Simulation summary

r2SCAN+rVV10 gives C4H4Li2O6 (dilithium tartrate) (C222_1) a B/G of 2.45, a longitudinal wave speed cL of 5.37 km/s, a shear sound velocity of 2.76 km/s, an average sound velocity of 3.09 km/s, a characteristic Debye temperature Θ of 438 K and a theoretical minimum κL of 1.4 W m⁻¹ K⁻¹.
r2SCAN meta-GGA predicts that Y4CuAl12 (Im-3m) (remark: metallic, and in good metals electrons carry most of the heat) has a B/G of 1.36, a longitudinal wave speed cL of 6.52 km/s, a shear sound velocity of 3.98 km/s, an average sound velocity of 4.39 km/s, a characteristic Debye temperature Θ of 493 K and a theoretical minimum κL of 1.1 W m⁻¹ K⁻¹.
r2SCAN meta-GGA predicts that bismuth iridium oxide (Bi3IrO7) (P-1) has a B/G of 1.63, a longitudinal wave speed cL of 4.07 km/s, a shear sound velocity of 2.36 km/s, an average sound velocity of 2.62 km/s, a characteristic Debye temperature Θ of 320 K and a theoretical minimum κL of 0.82 W m⁻¹ K⁻¹.
r2SCAN meta-GGA gives Ca9In3N2 (P-3m1) a B/G of 1.24, a longitudinal wave speed cL of 4.96 km/s, a shear sound velocity of 3.09 km/s, an average sound velocity of 3.40 km/s, a characteristic Debye temperature Θ of 339 K and a theoretical minimum κL of 0.69 W m⁻¹ K⁻¹.
r2SCAN meta-GGA predicts that AlN (aluminium nitride) has a B/G of 1.59, a longitudinal wave speed cL of 10.9 km/s, a shear sound velocity of 6.37 km/s, an average sound velocity of 7.06 km/s, a characteristic Debye temperature Θ of 963 K and a theoretical minimum κL of 2.8 W m⁻¹ K⁻¹. Experimentally, it has a longitudinal speed of sound of 11350 m/s, or 11.35 km/s, a transverse speed of sound of 6333 m/s (wurtzite), a mean speed of sound of 7.092 km/s (single crystal, average of measured single-crystal elastic constants) and a Debye temperature of 1150 K (wurtzite).
r2SCAN meta-GGA predicts that Pd9Au2Zn intermetallic (P4/mmm) (remark: metallic, and in good metals electrons carry most of the heat) has a B/G of 4.01, a longitudinal wave speed cL of 4.25 km/s, a shear sound velocity of 1.84 km/s, an average sound velocity of 2.08 km/s, a characteristic Debye temperature Θ of 250 K and a theoretical minimum κL of 0.72 W m⁻¹ K⁻¹.
r2SCAN+U predicts that manganese rhodium oxide (MnRhO4) (P2_1/c) has a B/G of 2.20, a longitudinal wave speed cL of 7.80 km/s, a shear sound velocity of 4.15 km/s, an average sound velocity of 4.63 km/s, a characteristic Debye temperature Θ of 644 K and a theoretical minimum κL of 2.0 W m⁻¹ K⁻¹.
r2SCAN meta-GGA gives Ba3Rh4In2 (C2/m) (remark: metallic, and in good metals electrons carry most of the heat) a B/G of 2.98, a longitudinal wave speed cL of 3.42 km/s, a shear sound velocity of 1.64 km/s, an average sound velocity of 1.85 km/s, a characteristic Debye temperature Θ of 186 K and a theoretical minimum κL of 0.42 W m⁻¹ K⁻¹.
r2SCAN meta-GGA predicts that YAuSi (P63/mmc) (remark: metallic, and in good metals electrons carry most of the heat) has a B/G of 2.04, a longitudinal wave speed cL of 4.59 km/s, a shear sound velocity of 2.50 km/s, an average sound velocity of 2.78 km/s, a characteristic Debye temperature Θ of 302 K and a theoretical minimum κL of 0.71 W m⁻¹ K⁻¹.
r2SCAN meta-GGA predicts that Y6ZrS8 (Fm-3m) (remark: metallic, and in good metals electrons carry most of the heat) has a B/G of 1.77, a longitudinal wave speed cL of 5.92 km/s, a shear sound velocity of 3.36 km/s, an average sound velocity of 3.74 km/s, a characteristic Debye temperature Θ of 398 K and a theoretical minimum κL of 0.90 W m⁻¹ K⁻¹.
r2SCAN meta-GGA predicts that Sr6Mg2In intermetallic (Fmmm) (remark: metallic, and in good metals electrons carry most of the heat) has a B/G of 1.52, a longitudinal wave speed cL of 3.33 km/s, a shear sound velocity of 1.97 km/s, an average sound velocity of 2.18 km/s, a characteristic Debye temperature Θ of 187 K and a theoretical minimum κL of 0.33 W m⁻¹ K⁻¹.
r2SCAN meta-GGA predicts that La5Pt4Au intermetallic (Immm) (remark: metallic, and in good metals electrons carry most of the heat) has a B/G of 2.67, a longitudinal wave speed cL of 3.34 km/s, a shear sound velocity of 1.67 km/s, an average sound velocity of 1.87 km/s, a characteristic Debye temperature Θ of 184 K and a theoretical minimum κL of 0.41 W m⁻¹ K⁻¹.
r2SCAN meta-GGA gives Pt3Si2 (Cmcm) (remark: metallic, and in good metals electrons carry most of the heat) a B/G of 3.33, a longitudinal wave speed cL of 4.64 km/s, a shear sound velocity of 2.15 km/s, an average sound velocity of 2.42 km/s, a characteristic Debye temperature Θ of 292 K and a theoretical minimum κL of 0.82 W m⁻¹ K⁻¹.
r2SCAN+rVV10 predicts that PdN2F3 (C2/m) has a B/G of 2.11, a longitudinal wave speed cL of 3.21 km/s, a shear sound velocity of 1.73 km/s, an average sound velocity of 1.93 km/s, a characteristic Debye temperature Θ of 236 K and a theoretical minimum κL of 0.63 W m⁻¹ K⁻¹.
r2SCAN meta-GGA gives ZrFe2CP (Cmcm) (remark: metallic, and in good metals electrons carry most of the heat) a B/G of 1.91, a longitudinal wave speed cL of 6.51 km/s, a shear sound velocity of 3.61 km/s, an average sound velocity of 4.02 km/s, a characteristic Debye temperature Θ of 522 K and a theoretical minimum κL of 1.4 W m⁻¹ K⁻¹.
r2SCAN meta-GGA predicts that NbMnRuZn intermetallic (F-43m) (remark: metallic, and in good metals electrons carry most of the heat) has a B/G of 2.85, a longitudinal wave speed cL of 5.27 km/s, a shear sound velocity of 2.58 km/s, an average sound velocity of 2.89 km/s, a characteristic Debye temperature Θ of 353 K and a theoretical minimum κL of 0.97 W m⁻¹ K⁻¹.
r2SCAN meta-GGA predicts that Sn5As4S (I4/mmm) (remark: metallic, and in good metals electrons carry most of the heat) has a B/G of 1.89, a longitudinal wave speed cL of 4.26 km/s, a shear sound velocity of 2.37 km/s, an average sound velocity of 2.64 km/s, a characteristic Debye temperature Θ of 273 K and a theoretical minimum κL of 0.60 W m⁻¹ K⁻¹.
r2SCAN meta-GGA gives scandium ruthenium silicide (ScRu2Si2) (I4/mmm) (remark: metallic, and in good metals electrons carry most of the heat) a B/G of 2.42, a longitudinal wave speed cL of 6.50 km/s, a shear sound velocity of 3.35 km/s, an average sound velocity of 3.75 km/s, a characteristic Debye temperature Θ of 446 K and a theoretical minimum κL of 1.2 W m⁻¹ K⁻¹.
r2SCAN meta-GGA predicts that Y3Ga2 intermetallic (I4/mcm) (remark: metallic, and in good metals electrons carry most of the heat) has a B/G of 1.48, a longitudinal wave speed cL of 4.79 km/s, a shear sound velocity of 2.86 km/s, an average sound velocity of 3.16 km/s, a characteristic Debye temperature Θ of 321 K and a theoretical minimum κL of 0.68 W m⁻¹ K⁻¹.
r2SCAN meta-GGA predicts that PbZnVO4(OH) (Pnma) has a B/G of 2.29, a longitudinal wave speed cL of 4.70 km/s, a shear sound velocity of 2.47 km/s, an average sound velocity of 2.76 km/s, a characteristic Debye temperature Θ of 359 K and a theoretical minimum κL of 1.0 W m⁻¹ K⁻¹.
r2SCAN meta-GGA gives CaZr2N3 (Immm) (remark: metallic, and in good metals electrons carry most of the heat) a B/G of 2.87, a longitudinal wave speed cL of 6.55 km/s, a shear sound velocity of 3.19 km/s, an average sound velocity of 3.59 km/s, a characteristic Debye temperature Θ of 439 K and a theoretical minimum κL of 1.2 W m⁻¹ K⁻¹.
r2SCAN meta-GGA predicts that BaInSn3 intermetallic (Cmcm) (remark: metallic, and in good metals electrons carry most of the heat) has a B/G of 3.66, a longitudinal wave speed cL of 3.01 km/s, a shear sound velocity of 1.35 km/s, an average sound velocity of 1.52 km/s, a characteristic Debye temperature Θ of 143 K and a theoretical minimum κL of 0.32 W m⁻¹ K⁻¹.
r2SCAN meta-GGA predicts that ruthenium zinc phosphide (Ru2ZnP) (Cmcm) (remark: metallic, and in good metals electrons carry most of the heat) has a B/G of 2.60, a longitudinal wave speed cL of 5.84 km/s, a shear sound velocity of 2.95 km/s, an average sound velocity of 3.30 km/s, a characteristic Debye temperature Θ of 413 K and a theoretical minimum κL of 1.2 W m⁻¹ K⁻¹.
r2SCAN meta-GGA gives La2AgZn4Al3 intermetallic (P-4m2) (remark: metallic, and in good metals electrons carry most of the heat) a B/G of 1.83, a longitudinal wave speed cL of 4.73 km/s, a shear sound velocity of 2.66 km/s, an average sound velocity of 2.96 km/s, a characteristic Debye temperature Θ of 323 K and a theoretical minimum κL of 0.75 W m⁻¹ K⁻¹.
r2SCAN meta-GGA gives yttrium cobalt germanide (YCoGe) (P4/nmm) (remark: metallic, and in good metals electrons carry most of the heat) a B/G of 1.58, a longitudinal wave speed cL of 5.01 km/s, a shear sound velocity of 2.93 km/s, an average sound velocity of 3.25 km/s, a characteristic Debye temperature Θ of 366 K and a theoretical minimum κL of 0.86 W m⁻¹ K⁻¹.
r2SCAN meta-GGA predicts that Pt2P (Cmc21) (remark: metallic, and in good metals electrons carry most of the heat) has a B/G of 3.24, a longitudinal wave speed cL of 4.00 km/s, a shear sound velocity of 1.87 km/s, an average sound velocity of 2.11 km/s, a characteristic Debye temperature Θ of 252 K and a theoretical minimum κL of 0.70 W m⁻¹ K⁻¹.
r2SCAN meta-GGA predicts that TaCoIrZn intermetallic (F-43m) (remark: metallic, and in good metals electrons carry most of the heat) has a B/G of 2.75, a longitudinal wave speed cL of 4.83 km/s, a shear sound velocity of 2.39 km/s, an average sound velocity of 2.68 km/s, a characteristic Debye temperature Θ of 331 K and a theoretical minimum κL of 0.92 W m⁻¹ K⁻¹.
r2SCAN meta-GGA predicts that VMoIr6 (P-6m2) (remark: metallic, and in good metals electrons carry most of the heat) has a B/G of 1.73, a longitudinal wave speed cL of 5.75 km/s, a shear sound velocity of 3.29 km/s, an average sound velocity of 3.65 km/s, a characteristic Debye temperature Θ of 450 K and a theoretical minimum κL of 1.2 W m⁻¹ K⁻¹.
r2SCAN+rVV10 predicts that rubidium copper selenide (RbCuSe4) (P2_12_12_1) has a B/G of 1.55, a longitudinal wave speed cL of 2.85 km/s, a shear sound velocity of 1.68 km/s, an average sound velocity of 1.86 km/s, a characteristic Debye temperature Θ of 186 K and a theoretical minimum κL of 0.39 W m⁻¹ K⁻¹.
r2SCAN meta-GGA predicts that Sc3P2Se (P6_3/mmc) (remark: metallic, and in good metals electrons carry most of the heat) has a B/G of 1.44, a longitudinal wave speed cL of 6.91 km/s, a shear sound velocity of 4.15 km/s, an average sound velocity of 4.59 km/s, a characteristic Debye temperature Θ of 509 K and a theoretical minimum κL of 1.2 W m⁻¹ K⁻¹.
r2SCAN meta-GGA predicts that scandium iron germanide (ScFeGe) (I4/mmm) (remark: metallic, and in good metals electrons carry most of the heat) has a B/G of 1.67, a longitudinal wave speed cL of 5.71 km/s, a shear sound velocity of 3.29 km/s, an average sound velocity of 3.66 km/s, a characteristic Debye temperature Θ of 427 K and a theoretical minimum κL of 1.1 W m⁻¹ K⁻¹.
r2SCAN meta-GGA predicts that calcium nickel silicide (CaNi2Si) (Pmmn) (remark: metallic, and in good metals electrons carry most of the heat) has a B/G of 2.30, a longitudinal wave speed cL of 5.30 km/s, a shear sound velocity of 2.78 km/s, an average sound velocity of 3.11 km/s, a characteristic Debye temperature Θ of 362 K and a theoretical minimum κL of 0.92 W m⁻¹ K⁻¹.